First-principles data

CuMnTe2 [No. 115] was studied in r2SCAN+rVV10, where its abs. cross section per particle volume (small sphere in water, 400–700 nm) equals 11 μm²/μm³ and its abs. cross section per particle volume (small sphere in water, 700–1350 nm) equals 24 μm²/μm³.

A N-for-O substitution (N_O) in B3O9RbZn4 [No. 13] (4g (0.27, 0.3, 0.04)) was studied in DD-RSH-CAM, where its (1+/0) level relative to the valence band maximum equals 1.65 eV, its (1+/0) level's depth below the conduction band minimum equals 5.65 eV, its (0/1-) level relative to the valence band maximum equals 4.23 eV and its (0/1-) level's depth below the conduction band minimum equals 3.07 eV.

Within r²SCAN, Ge4LaMn4Y [No. 123] is found to have a bulk modulus of 82 GPa.

Within r²SCAN, Ca2Mg3Pt2 [No. 12] is found to have an elastic modulus c46 of 1.4 GPa.

AlFeO6Te [No. 163] (at a temperature of 600 K) was studied in r2SCAN+U, where its κ_L along a equals 5.8 W/m·K, its lattice thermal conductivity along the b axis equals 5.8 W/m·K and its κ_ph ∥ c equals 5.3 W/m·K.

AlCaIrSi2 [No. 119] was studied in r²SCAN, where its shear modulus G equals 70.3 GPa, its E-modulus equals 177 GPa, its Poisson's ratio σ equals 0.26, its mass density equals 6.22 g/cm3, its bulk modulus B equals 123 GPa and its A_U equals 0.16.

Within r2SCAN+rVV10, Cs4CuAgAs2 [C2/m] (at 300 K) is found to have a cutoff frequency for 50% of the phonon heat transport in 100 nm grains of 28 cm^-1 and a cutoff frequency for 90% of the phonon heat transport in 100 nm grains of 66 cm^-1.

Within r2SCAN+rVV10, RbS8Sn4 [No. 12] is found to have a N(E_F) including spin-orbit coupling of 0.23 per eV per atom.

Within r²SCAN, Ca3Co4Ga4 [No. 217] is found to have a DOS at E_F of 0.28 per eV per atom.

Ca3O7Sn2 [No. 36] was studied in r²SCAN, where its enthalpy of formation equals -2.61 eV per atom.

Within r2SCAN+rVV10, Cu3Sb2 [No. 143] is found to have a magnetic moment per atom of 0.00 μB/atom.

Within HSE06, indium triphosphide [No. 166] is found to have a computed band gap of 0.00 eV.

Within r²SCAN, Pu2S6Tl [No. 71] is found to have a Pu-projected spin moment magnitude from a calculation with spin-orbit coupling of 4.22 μB and a spin contribution to the total magnetic moment with SOC of 8.68 μB per formula unit.

Within r²SCAN, AgCu2O10S2 [No. 12] is found to have a V_zz(S) of -3.67 ×10²¹ V/m², a S quadrupolar asymmetry parameter η_Q of 0.83, a S quadrupolar coupling magnitude of 6.16 MHz and a highest S NQR frequency of 3.41 MHz.

Within HSE06, a Se vacancy defect (Vac_Se) in calcium selenogallate [No. 70] (Wyckoff position 32h (0.0, 0.25, 0.66)) (remark: further charges may be stable) is found to have a (2+/0) level relative to the valence band maximum of 1.37 eV, a (2+/0) level's depth below the conduction band minimum of 1.67 eV, a (0/1-) level relative to the valence band maximum of 2.41 eV, a (0/1-) level's depth below the conduction band minimum of 0.62 eV, a (1-/2-) level relative to the valence band maximum of 2.50 eV and a (1-/2-) level's depth below the conduction band minimum of 0.54 eV.

Within HSE06+D3, gallium telluride [No. 160] is found to have a computed E_g^dir of 1.33 eV, a computed fundamental gap including spin–orbit effects of 0.54 eV, a mass density of 5.72 g/cm3 and a signed distance to the hull of all other phases (positive above) of 6 meV per atom. Experimentally, GaTe (P63/mmc) has a smallest direct gap of 1.45 eV (film, optical transmission). Experimentally, GaTe (monoclinic, C2/m) has a density of 5.44 g/cm³. Experimentally, GaTe (phase not stated) has a band gap of 1.65 eV (direct).